Q: What does r2SCAN+U give for a random alloy of Zn0.25Fe0.75V2O4 in I41/a?
A: The volume is 11 Å³ per atom.

Q: What does r2SCAN+U give for Sr$_2$Mn$_3$O$_8$ in C2/m (at 600 K)?
A: The frequency below which heat is carried in 100 nm grains (50%) is 86 cm-1 and the frequency below which heat is carried in 100 nm grains (90%) is 263 cm-1.

Q: What does r2SCAN+rVV10 give for KLiCa$_2$Cl$_6$ in R3?
A: The formation energy is -2.5 eV per atom.

Task: estimate the r²SCAN result for TiGeSi2O8 in Immm.
Answer: hole mass (harmonic mean over directions) 1.480 m_e, highest zone-centre vibration of the computed cell 908.6 cm⁻¹ and energy of mixing from GeSiO4 and TiSiO4 in the Cmmm structure 26.37 meV/atom

Q: What does r²SCAN give for ordered ZnS$_{0.5}$Te$_{0.5}$ in R3m (+1% biaxial strain in the (10-10) plane)?
A: The computed smallest direct gap is 0.669 eV.

Task: estimate the PET-OMAD-S (machine-learned potential) result for In$_5$AlN$_3$P$_3$ in P3m1.
Answer: lowest optical phonon at the zone centre (negative if imaginary) 32.93 cm⁻¹

Task: estimate the r2SCAN+rVV10 result for a P$\bar{3}$m1 magnesium hydroxide (0001)/Pm$\bar{3}$m FeCo (110) stack (remark: an idealized interface; this method failed its lab check).
Answer: inverse interface capacitance with frozen ions 0.2 m²/F and added equivalent oxide thickness with frozen ions 0.1 Å

Task: estimate the r²SCAN result for ScCoSn$_2$ in Cmcm.
Answer: states at Fermi level with spin-orbit coupling 0.39 per eV per atom

Q: What does r²SCAN give for the Tl₂PtCl₄Br₂ (101) surface in I4/mmm, #139 (5.7 Å thick layer)?
A: The surface energy is 0.1 J/m².

Task: estimate the r²SCAN result for Fe3Rh4In in P4/mmm.
Answer: states at the Fermi level per eV per atom of its element (Fe 3d) 0.98, states at the Fermi level per eV per atom of its element (Rh 4d) 0.38, states at the Fermi level per eV per atom of its element (In 5s) 0.027 and states at the Fermi level per eV per atom of its element (In 5p) 0.19

Task: estimate the r²SCAN result for PdCu$_4$Au$_5$ in P4/mmm.
Answer: reflectance (450 nm) 53 %, reflectance (550 nm) 63 %, reflectance (633 nm) 70 % and reflectance (650 nm) 72 %

Q: What does r²SCAN give for LaZrTaN$_3$ in P2$_1$/m?
A: The electrons per atom (filled shells, La 5d) is 1.7, the band centre from the Fermi level (filled shells, La 5d) is -3.50 eV, the electrons per atom (filled shells, La 4f) is 0.3, the band centre from the Fermi level (filled shells, La 4f) is -2.54 eV, the electrons per atom (filled shells, Zr 4d) is 2.3 and the band centre from the Fermi level (filled shells, Zr 4d) is -3.56 eV.

Task: estimate the r2SCAN+rVV10 result for Rb2LiPaTe4 in P2/m.
Answer: energy above hull 40 meV/atom, cohesive energy 3.67 eV/atom, density 5.28 g/cm³ and formation energy with spin-orbit coupling -1.161 eV/atom

Q: What does r²SCAN give for Ca$_2$CuZn in P4/mmm?
A: The nearest neighbours (Ca–Cu) is 3.11 Å and the nearest neighbours (Ca–Zn) is 3.11 Å.

Task: estimate the r²SCAN result for a neutral Al vacancy in andalusite (Al$_2$SiO$_5$) (site 4e at 0 0 0.24, Al-rich).
Answer: unrelaxed formation energy 14.69 eV and change of net moment 1 μB

Task: estimate the r²SCAN result for K$_3$GdSb$_2$O$_6$ in P$\bar{3}$m1.
Answer: Curie Weiss temperature -0.63 K

Task: estimate the PET-OMAD-S+D3(BJ) (machine-learned potential) result for In2Al4As3Sb3 in P3m1.
Answer: elastic constant C44 22.91 GPa, Poisson's ratio (Hill average) 0.303, Vickers hardness (empirical estimate) 3.934 GPa, longitudinal speed of sound in a polycrystal 4.385 km/s, transverse speed of sound in a polycrystal 2.330 km/s and elastic Debye temperature 259.2 K

Q: What does HSE give for WRu3 in P4/mmm?
A: The lowest optical phonon at the zone centre (negative if imaginary) is 86.23 cm⁻¹.

Task: estimate the r2SCAN+rVV10 result for Hg$_3$H$_2$As$_2$O$_8$ in C2/c.
Answer: quadrupole coupling size (As) 41.0 MHz and highest NQR line (As) 22.6 MHz

Task: estimate the PBEsol + spin-orbit coupling result for WGe2 in Pnma.
Answer: resistivity at 300 K (a) 65 μΩ cm, resistivity at 300 K (b) 36 μΩ cm and resistivity at 300 K (c) 48 μΩ cm

Q: What does r²SCAN give for Ba2CuF6 in C2/m?
A: The hole mass (along b) is 3.9 m_e.

Task: estimate the MS2 result for olivine lithium iron phosphate (remark: in its own antiferromagnetic order).
Answer: magnetic moment 0.0 μB per atom
Experimentally, LiFePO4 (Pnma) has a saturation moment per atom of 0.6286 μB (orthorhombic olivine, single crystal, in a saturating field, 5 K, pulsed-field magnetization).

Task: estimate the HSE result for Mn$_2$HfSe$_4$ in P4$_1$22.
Answer: computed least direct gap 1.26 eV and computed band gap with spin-orbit coupling 1.11 eV

Q: What does HSE06 + spin-orbit coupling give for n-type conduction in β-BaZn$_2$As$_2$ in I4/mmm?
A: The highest power factor over relaxation time (300 K) is 3.1 ×10¹⁰ W/(m K² s), the highest power factor over relaxation time (600 K) is 8.2 ×10¹⁰ W/(m K² s) and the highest power factor over relaxation time (900 K) is 17 ×10¹⁰ W/(m K² s).